First-principles data

| compound | space group | case | functional | result | measured |
|---|---|---|---|---|---|
| TlMnBr2F | #123 | - | DFT-HSE06 | calculated band gap 2.80 eV | - |
| KNa2ZnH5 | #71 | biaxially strained by -1.5% in the (001) plane, cell otherwise fixed | DFT-HSE06 | calculated band gap 1.92 eV | - |
| InPSe2S2 | #1 | - | r2SCAN+rVV10 | m_e* 1.10 mₑ | - |
| ScIn2AlN4 | #65 | - | DFT-PBEsol | volume 11.2 Å³ per atom | - |
| K2FeO4 | #62 | - | r2SCAN+U | iron electric field gradient (V_zz) 0.25 ×10²¹ V/m²; EFG asymmetry parameter η at the Fe site 0.31 | - |
| CuAuSe2 | #12 | - | r2SCAN+rVV10 | average QTAIM charge of Cu 0.51 e; average QTAIM charge of Au 0.06 e; average QTAIM charge of Se -0.28 e | - |
| AcPtAl2Ge | #107 | - | DFT-r2SCAN | reflectivity (450 nm) 52 %; reflectivity (550 nm) 54 %; reflectivity (633 nm) 53 %; reflectivity (650 nm) 52 % | - |
| C22H18B2 | #14 | external pressure of 8 GPa | r2SCAN+D4 | volume 7.0 Å³ per atom | C22H18B2 (P21/c) at ambient pressure: volume 9.31 Å³/atom (108 K, diffraction) |